First-principles data

According to r2SCAN, Hf₂La₂O₅S₂ (I4/mmm, No. 139) has a V/N of 17.8 A^3/atom. At the r²SCAN+U level, InNi₂BiO₆ (R3, No. 146) shows a specific heat at constant volume at 298 K of 0.367 J g⁻¹ K⁻¹. According to r2SCAN, Mg₂Y (Pnma, No. 62) has an optical dielectric constant (real part, 633 nm) of -4.7 and an imaginary part of the dielectric function at 633 nm of 18. According to r²SCAN+rVV10, BiAlS3 (P21/c) (at 600 K) has a cutoff frequency for 50% of the phonon heat transport of 29 cm-1 and a cutoff frequency for 90% of the phonon heat transport of 130 cm-1. When InSb (F-43m) is measured, a = 6.48 Å (cubic). According to vdW-DF-cx, indium antimonide-I has a length of lattice vector a of 6.535 Å. Measurements on AlSb (F-43m) find a formation enthalpy of -50.4 kJ/mol, or -0.261 eV/atom (zincblende, 298.15 K). According to PBEsol+D3(BJ), zinc blende aluminum antimonide (remark: doubtful: it includes the strain energy of another functional's geometry) has a ΔE_f of -0.03 eV atom⁻¹. According to r²SCAN+rVV10, orthorhombic YGe(001) grown on PbFCl-type calcium hydride bromide (001) (remark: this method failed a lab check: work of separation) has a work of separation (WoS) of 0.28 J/m2. Experiment gives Zn2SiO4 (R-3) a volume of 12.46 Å³/atom (diffraction). At the PBEsol level, Zn₂SiO₄ (zinc silicate) (I4̄2m, No. 121) shows a V/N of 12.3 A^3/atom. At the r2SCAN level, Pd₄VZr₂As₄ (Pm, No. 6) (remark: metallic, and in good metals electrons carry most of the heat) shows a bulk/shear modulus ratio of 2.38, a longitudinal wave speed c_L of 4.96 km/s, a S-wave velocity V_S of 2.57 km/s, an average speed of sound of 2.88 km/s, a T_D of 330 K and a theoretical minimum κ_L of 0.83 W m-1 K-1. According to r2SCAN, Ba2ZnGa4Ge3 (P-4m2) has a number of electrons in occupied 5p states per Ba atom of 5.9, an E_F-referenced center of mass of the occupied Ba 5p partial DOS of -13.99 eV, a number of electrons in occupied 3d states per Zn atom of 10, an E_F-referenced center of mass of the occupied Zn 3d partial DOS of -7.44 eV, a number of electrons in occupied 4s states per Ga atom of 1.3 and an E_F-referenced center of mass of the occupied Ga 4s partial DOS of -6.35 eV. According to r2SCAN, PtSrAs₂ (P2/m, No. 10) has a V/N of 23.6 A^3/atom. According to r²SCAN+rVV10, NbBr₃ (niobium tribromide) (P1̄, No. 2) has an effective mass of holes at an angle of 2° to [11̄0] of 0.72 mₑ, an effective mass of holes at an angle of 5° to [110] of 3.1 mₑ and a hole effective mass at 4° from the normal to the ab plane of 18 mₑ. According to HSE06, MnPtCaSi₂ (I4̄m2, No. 119) (remark: without LO-TO splitting) has a highest-frequency Γ mode without LO–TO splitting of 372 cm-1. At the r2SCAN level, Ir-193 Mossbauer data on Ir₅Ti₆Ge (C2/m, No. 12) shows a mean IS (vs. metallic Ir) of 1.20 mm/s. At the HSE06 level, SrPF (Cmcm, No. 63) shows a calculated bandgap of 0.00 eV. At the r2SCAN level, Mo₃Ti₃Ge₂Si (P6̄2m, No. 189) shows a length of lattice vector a of 6.993 Å, a cell length c of 3.273 Å, a mass density of 7.245 g/cc, a ⟨d_NN⟩ of 2.562 Å and a minimum atomic pair distance r_min of 2.448 Å. According to r2SCAN, Bi₂Pd₉Hf (P4/mmm, No. 123) has a reflectance at 450 nm of 58 %, a reflectance at 550 nm of 61 %, a reflectance at 633 nm of 60 % and a reflectance at 650 nm of 60 %. At the r2SCAN level, AgCuIn2Sn2S8 (Imm2) (at 300 K) shows a 50% thermal conductivity accumulation frequency at 100 nm grain size of 42 cm-1 and a 90% thermal conductivity accumulation frequency at 100 nm grain size of 193 cm-1. According to r²SCAN+rVV10 with HSE06 band edges, bromine at the sulfur position (Br_S) in ZrS₃ (zirconium trisulfide) (P2₁/m, No. 11) (site 2e at 0.74 0.25 0.45, in the growth that favours it most) (remark: further charges may be stable) has a formation energy at the VBM for charge state +1 of -0.07 eV and a formation energy at the VBM for charge state 0 of 1.80 eV. At the HSE06 level, cubic CsSrCl3 (Pm-3m) shows a calculated smallest direct band-gap energy E_g,dir of 6.60 eV and a calculated E_g^SOC of 6.39 eV. At the rVV10+SOC level, V₂ZrS₄Se₂ (P3̄m1, No. 164) shows a net spin moment of 0.23 μ_B/atom. At the HSE06+BSE level, ScYO₄ (Cm, No. 8) (+2% biaxial strain in the (010) plane, other dimensions held) shows a binding energy of the first direct exciton of 1.235 eV, a lowest bright exciton energy of 4.126 eV and a RI at 589 nm (incl. excitons) of 2.110. At the r2SCAN level, BaAu2SiTe3Se (P1) shows a m_e* of 0.42 mₑ. At the r²SCAN+U level, V₂ZnCaO₆ (P1̄, No. 2) shows an energy above hull (E_hull) of 98 meV per atom and a mass density of 3.76 g/cc. According to MS0, V₃TaC₂N₂ (P3m1, No. 156) (remark: doubtful: it includes the strain energy of another functional's geometry) has a ΔE_f of -0.56 eV atom⁻¹. At the HSE06+D3 level, a neutral S vacancy in SnGeS3 (P21/c) (S-rich) shows a formation enthalpy of 1.34 eV. At the r²SCAN+U level, V₂CaBa₂Si₄O₁₄ (P1, No. 1) shows an elastic constant C11 of 164 GPa, an elastic constant C12 of 48.9 GPa, an elastic constant C13 of 38.4 GPa, an elastic constant C22 of 172 GPa, an elastic constant C23 of 38.3 GPa and an elastic constant C33 of 124 GPa. According to SevenNet-l3i5 (machine-learned potential), Al₅Co (I4/mcm, No. 140) has a G_H of 33.89 GPa, a Hill Young's modulus E_H of 90.84 GPa, a C11 of 134.2 GPa, a C12 of 75.33 GPa, a C13 of 61.03 GPa and a C33 of 195.4 GPa. According to HSE06, HfZrO₄ (HZO) (Pmmn, No. 59) (+1.5% shear strain between [010] and [100]) has a calculated lowest direct bandgap of 5.884 eV. According to r²SCAN shifted to the HSE06 gap, IrCdF₆ (R3̄, No. 148) has a calculated optical absorption onset relative to E_g of 0.03 eV, an optical absorption edge at 10 μm⁻¹ (direct transitions only) of 5.22 eV, a direct contribution to the absorption coefficient at 589 nm of 0.80 per μm and an ideal PCE at 0.5 μm absorber thickness (direct transitions only) of 9.2 %. When Ti3Se4 (C2/m) is measured, the band gap is 0 eV (metallic, no gap). At the PBEsol+DMFT level, Ti₃Se₄ (P6₃/m, No. 176) shows a calculated bandgap of 0.00 eV. According to r2SCAN, ZnCu₄Zr (F4̄3m, No. 216) has an incompressibility of 148 GPa.